Calculated properties

r²SCAN+rVV10 run on PuBeCsS₃ (space group P2₁/m) finished: volume per atom = 27.6 Å^3/atom
r²SCAN+SOC run on CuPt₃Ca₂ (space group R3̄m) finished: volume per atom = 18.0 Å^3/atom
DFT (r2SCAN) run on Cu2ZnIn2S5 (space group Cm) finished: volume per atom = 20.9 Å^3/atom
SOGGA11 run on VW (space group P21/m) finished: volume per atom = 15.1 Å^3/atom
DFT (r2SCAN) run on Ti₃MnN₄ (space group I4/mmm) finished: volume per atom = 9.5 Å^3/atom
hybrid DFT (HSE06) run on SnZnRb₂S₄ (space group I4̄) finished: volume per atom = 29.0 Å^3/atom
r²SCAN+rVV10 run on ZnTl₂GeCl₆ (space group R3̄) finished: volume per atom = 25.1 Å^3/atom
GFN1-xTB (tight binding) run on GaAl3PAs3 (space group Amm2), +1.5% biaxial strain in the (001) plane finished: volume per atom = 22.2 Å^3/atom
DFT (r2SCAN) run on La2OsPd (space group Amm2) finished: volume per atom = 24.2 Å^3/atom
MACE-MPA-0 (machine-learned potential) run on ZrSrSeO₆ (space group P312) finished: volume per atom = 14.6 Å^3/atom
MS0 run on Li₂CsBr₃ (space group P4̄m2) finished: volume per atom = 30.0 Å^3/atom
EAM (force field) run on CuAg₇ (space group C2/m) finished: volume per atom = 16.5 Å^3/atom
DFT (r2SCAN) run on PtMg₂Ag₃O₆ (space group C2/m) finished: volume per atom = 12.5 Å^3/atom
DFT-PBEsol run on layered lithium cobaltate, +3.6% uniaxial strain along [1-100] finished: volume per atom = 8.0 Å^3/atom [observed: unstrained LiCoO2 (R-3m): volume 8.04 Å³/atom (298 K, diffraction)]
DFT (r2SCAN) run on NiPd3Au6 (space group C2/m) finished: volume per atom = 16.1 Å^3/atom
hybrid DFT (HSE06) run on hcp hafnium, -0.5% biaxial strain in the (10-10) plane finished: volume per atom = 22.6 Å^3/atom [observed: unstrained Hf (P63/mmc): volume 22.38 Å³/atom (diffraction)]
MACE-MPA-0 (machine-learned potential) run on MgSc2ZrO (space group P4/mmm) finished: volume per atom = 18.6 Å^3/atom
DFT (r2SCAN) run on Fe₅W (space group F4̄3m) finished: volume per atom = 12.4 Å^3/atom
r²SCAN+U run on IrCoZnO₆ (space group P3̄1c) finished: volume per atom = 10.2 Å^3/atom
r²SCAN+U run on CeRaBr₄ (space group C2/c) finished: volume per atom = 35.9 Å^3/atom
r²SCAN+rVV10 run on La8SnBi4Te3 (space group R-3m) finished: volume per atom = 35.3 Å^3/atom
DFT-PBE run on L12 Cu₃Pd finished: volume per atom = 12.9 Å^3/atom [observed: volume 12.56 Å³/atom (diffraction)]
optB88-vdW run on RuN2 (space group Pnnm), at 9 GPa finished: volume per atom = 8.9 Å^3/atom
DFT (r2SCAN) run on ordered Cs₂.₅K₀.₅Bi (space group P6̄m2) finished: volume per atom = 56.5 Å^3/atom